## Pt2Ga3 contact on Ge(110)
r2SCAN with HSE06 band edges results
remark: this method failed its lab check
electron barrier: 0.67 eV
hole barrier: -0.01 eV

## CoTi2WN5 (space group Cmme, orthorhombic)
r2SCAN meta-GGA results
density: 5.86 g/cm³
cohesive energy: 5.93 eV/atom
states at Fermi level: 0.13 per eV per atom

## Ca2TeS (space group R3m, rhombohedral)
a fit to the RPA's screening (on r2SCAN's bands) results
inverse range of the screening: 1.12 Å⁻¹

## C49 HfGe2
the Boltzmann equation for a metal (on r2SCAN's electron-phonon coupling, with PBEsol's spin-orbit correction) results
mean free path of electrons at 300 K in r2SCAN, with any correction for spin-orbit coupling: 9.3 nm
phonon-limited resistivity at 300 K in r2SCAN, with any correction for spin-orbit coupling: 29.34 μΩ cm
resistivity at 300 K of a square wire 8 nm wide in r2SCAN, with any correction for spin-orbit coupling: 42.9 μΩ cm
Drude lifetime of the electrons at 300 K in r2SCAN, with any correction for spin-orbit coupling: 13.0 fs
ratio of the highest to the lowest resistivity by direction: 3.10
phonon-limited resistivity at 300 K along the best direction: 22.61 μΩ cm

## MnSn2SbSe5 (space group Cmc21, orthorhombic)
r2SCAN+rVV10 results
field gradient Vzz (Mn): 1.75 ×10²¹ V/m²
field gradient's asymmetry (Mn): 0.96
quadrupole coupling size (Mn): 13.9 MHz
highest NQR line (Mn): 3.71 MHz
field gradient Vzz (Sb): -8.17 ×10²¹ V/m²
field gradient's asymmetry (Sb): 0.14

## ZrRuAl3 (space group Pm-3m, cubic)
r2SCAN meta-GGA results
plasma frequency: 2.44 eV
rms Fermi velocity: 2.99 ×10⁵ m/s
resistivity times mean free path: 28.3 ×10⁻¹⁶ Ω m²

## TiBC (space group P63/mmc, hexagonal), constrained to the ScBC lattice
PBEsol+DMFT results
largest lasting moment of a d shell in the paramagnet: 0.218 μB
largest instantaneous moment of a d shell: 1.562 μB
mass enhancement of the quasiparticles: 1.236

## SnTe (space group Pnma, orthorhombic)
r2SCAN meta-GGA results
electron-phonon coupling λ with 0.05 holes per atom in r2SCAN: 0.438
logarithmic mean energy of the phonons that couple with 0.05 holes per atom in r2SCAN: 5.7 meV
superconducting temperature by anisotropic theory with 0.05 holes per atom in r2SCAN: 0.3 K
superconducting temperature with 0.05 holes per atom in r2SCAN: 0.4 K
experiment: SnTe (Fm-3m): superconducting temperature 0.21 K (2e+21 carriers per cm³)

## Fe2(SeO3)3 (space group P63/m)
BEEF-vdW, with its ensemble's spread results
formation energy: -0.92 eV per atom
experiment: Fe2(SeO3)3 (phase not stated): formation enthalpy -1706.2 kJ/mol (298 K)

## SrMoAsO6 (space group P312)
PBEsol+DMFT results
largest lasting moment of a d shell in the paramagnet: 0.646 μB
largest instantaneous moment of a d shell: 1.618 μB

## TaV2B (space group Cmcm, orthorhombic)
r2SCAN meta-GGA results
plasma frequency: 3.52 eV
rms Fermi velocity: 2.93 ×10⁵ m/s
resistivity times mean free path: 12.7 ×10⁻¹⁶ Ω m²
lowest plasma frequency: 2.74 eV
highest plasma frequency: 3.95 eV
resistivity times mean free path along best axis: 9.86 ×10⁻¹⁶ Ω m²

## NdTeCl (space group P4/nmm, tetragonal)
r2SCAN+rVV10 results
field gradient Vzz (Te): -9.18 ×10²¹ V/m²
field gradient's asymmetry (Te): 0.00
field gradient Vzz (Cl): 5.14 ×10²¹ V/m²
field gradient's asymmetry (Cl): 0.00
quadrupole coupling size (Cl): 10.1 MHz
highest NQR line (Cl): 5.07 MHz

## BaAg2PbF8 (space group I-4, tetragonal)
r2SCAN meta-GGA results
volume: 16.4 Å³ per atom

## Bi4Cu4S9 (space group Pnma, orthorhombic), point defect Cl_S, direct coordinates 0.03 0.25 0.88, Wyckoff symbol 4c
r2SCAN with HSE06 band edges results
transition level above valence band (+1/-1): 1.40 eV
transition level below conduction band (+1/-1): 0.15 eV

## C8H8Cl2N4 (space group P-1, triclinic)
r2SCAN+rVV10 results
bulk modulus: 13 GPa

## YCuS2 (space group Pnma, orthorhombic), (100) slab, top layer CuS, then Y, from the bulk band edges
HSE06 hybrid DFT results
surface electron affinity: 4.10 eV

## D022 TaAl3
r2SCAN meta-GGA results
superconducting temperature at other mu star (0.10): 0.00 K
superconducting temperature at other mu star (0.16): 0.00 K

## Heusler MnFe2Si, uniaxial strain ∥ [001]: -0.75%
HSE06 hybrid DFT results
remark: doubtful
lowest optical phonon at the zone centre (negative if imaginary): 146.3 cm⁻¹

## V9Au2Al (space group Pmmm, orthorhombic)
r2SCAN meta-GGA results
states at the Fermi level per eV per atom of its element (V 3d): 1.12
states at the Fermi level per eV per atom of its element (Au 5d): 0.18
states at the Fermi level per eV per atom of its element (Al 3p): 0.22

## NdIr3 (space group R-3m, rhombohedral)
r2SCAN meta-GGA results
mean Bader charge (Nd): 1.64 e
mean Bader charge (Ir): -0.55 e

## GdYCu2O2Te2 (space group P4mm)
r2SCAN meta-GGA results
volume: 18.8 Å³ per atom

## AgCu2SiS4 (space group I-42m, tetragonal)
r2SCAN meta-GGA results
unscreened plasma energy of free electrons: 1.95 eV
least unscreened plasma energy over polarisations: 1.77 eV
lowest plasmon: 17.99 eV
sunlight absorbed by an opaque piece: 75 %
daylight through a 10 nm film: 92 %
width of hyperbolic range: 0.00 eV

## Lu2S3 (space group R-3c)
r2SCAN+rVV10 results
shear modulus: 34 GPa
Young's modulus: 90 GPa

## FeSi-type OsSi (space group P213, cubic)
r2SCAN-L results
volume: 13.7 Å³ per atom
experiment: volume 13.22 Å³/atom (diffraction)

## V5Al2C3 (space group R-3m)
r2SCAN meta-GGA results
rms displacement along one axis at 0 K (V): 0.035 Å
rms displacement along one axis at 0 K (Al): 0.050 Å
rms displacement along one axis at 0 K (C): 0.049 Å

## NaPb2PuCl8 (space group P2/m)
r2SCAN+U results
nearest neighbours (Pu–Cl): 2.73 Å
nearest neighbours (Pb–Cl): 2.80 Å
nearest neighbours (Na–Cl): 2.82 Å

## PdPtZnAl (space group F-43m, cubic)
r2SCAN meta-GGA results
shear modulus: 31.0 GPa
Young's modulus: 88.0 GPa
Poisson ratio: 0.42
density: 11.6 g/cm³
hydrostatic bulk modulus: 184 GPa
universal anisotropy index: 30

## Au2In3Al (space group P-4m2, tetragonal)
r2SCAN meta-GGA results
permittivity at 633 nm (ε1): 3.3
permittivity at 633 nm (ε2): 17

## Sr2AlSbTe5 (space group Cmc21, orthorhombic)
r2SCAN+rVV10 results
energy above hull: 20 meV/atom
cohesive energy: 3.63 eV/atom
density: 5.37 g/cm³
formation energy with spin-orbit coupling: -1.074 eV/atom

## YCrOTe2 (space group C2/m, monoclinic)
r2SCAN meta-GGA results
bulk modulus: 66 GPa

## Sr2GeS4 (space group Pnma, orthorhombic)
r2SCAN+rVV10 results
mean Bader basin volume (Sr): 19.7 Å³
mean Bader basin volume (Ge): 13.1 Å³
mean Bader basin volume (S): 36.2 Å³

## C39H32CuIOP2 (space group P1, triclinic)
r2SCAN+rVV10 results
computed least direct gap with spin-orbit coupling: 2.48 eV